IrInSn [F4̄3m] was studied in r2SCAN, where its average volume per atom equals 21.3 Å^3/atom.
rock-salt AgCl [Fm3̄m] was studied in PBE0, where its average volume per atom equals 22.0 Å^3/atom. In experiments on it, the volume is 21.33 Å³/atom (diffraction).
Tb₂SnS₅ [Pbam] was studied in r2SCAN, where its average volume per atom equals 20.9 Å^3/atom. When it is measured, the volume is 20.64 Å³/atom (293 K, diffraction).
Within r2SCAN, CaHgIn2 [Cmcm] is found to have an average volume per atom of 26.0 Å^3/atom.